DFT results

According to r2SCAN+U, a random solid solution of Ni0.938Cr0.062O in Fm-3m has an atomic volume of 9.2 Å3/atom. In experiments on PtIn6Ge2O9 (Fm-3m), the volume is 14.14 Å³/atom (293 K, diffraction). According to r²SCAN, PtIn6Ge2O9 in Fm-3m has an atomic volume of 14.3 Å3/atom. According to r²SCAN, PbGaSbO6 in P4_2nm has an atomic volume of 11.8 Å3/atom. At the r²SCAN level, V5Ru6In in Immm shows an atomic volume of 13.9 Å3/atom. According to r²SCAN, a random alloy of Zr4.333Nb1.667Ni16Ge7 in Fm-3m has an atomic volume of 13.1 Å3/atom. When CeIr2Si2 (I4/mmm) is measured, the volume is 17.00 Å³/atom (diffraction). According to r²SCAN, CeIr2Si2 in P4/nmm has an atomic volume of 17.0 Å3/atom. At the r2SCAN+U level, K5V3F14 in Cccm shows an atomic volume of 15.3 Å3/atom. According to r2SCAN+D3(BJ), TaCuZn2 in P4mm has an atomic volume of 13.9 Å3/atom. At the r2SCAN+rVV10 level, BaLaAgS3 in C2/m shows an atomic volume of 26.3 Å3/atom. At the r²SCAN level, HfNbMo4 in F-43m shows an atomic volume of 17.5 Å3/atom. According to HSE, CaMn2P2 in P-3m1 (remark: doubtful) has an atomic volume of 21.1 Å3/atom. According to r²SCAN, La2Pt4Ge3As in P-4m2 has an atomic volume of 19.6 Å3/atom. At the optB88-vdW level, ordered Ge0.75Si0.25 in P3m1 shows an atomic volume of 23.2 Å3/atom. According to PET-OMAD-S (machine-learned potential), CsK2Bi in Fm-3m has an atomic volume of 41.0 Å3/atom. According to rVV10, NbSn2PtTe8 in P2/m has an atomic volume of 30.9 Å3/atom. At the PET-MAD-S 1.6+D3(BJ) (machine-learned potential) level, SrAgTeF in P4/nmm shows an atomic volume of 22.3 Å3/atom. According to r2SCAN+rVV10, KLiBaBr4 in P2_1/m has an atomic volume of 31.3 Å3/atom. At the r²SCAN level, Mg4ZnS3Se2 in R3m (+0.5% biaxial strain in the (0001) plane) shows an atomic volume of 23.6 Å3/atom. Measurements on ZrN (Fm-3m) find a volume of 11.99 Å³/atom (diffraction). At the r2SCAN-L level, zirconium(III) nitride in P6_3/mmc shows an atomic volume of 12.1 Å3/atom. At the GGA-PBEsol level, EuIn2Ir4Ge4 in I-42m shows an atomic volume of 18.8 Å3/atom. At the r²SCAN level, FrRb2TaTe4 in I-42m shows an atomic volume of 46.4 Å3/atom. According to r²SCAN, YbPuSi2O7 in C2 has an atomic volume of 13.3 Å3/atom. At the r²SCAN level, Sr3Sn4Bi in I4/mcm shows an atomic volume of 32.6 Å3/atom. According to r2SCAN+rVV10, RbCr2Se4 in C2/m has an atomic volume of 26.2 Å3/atom.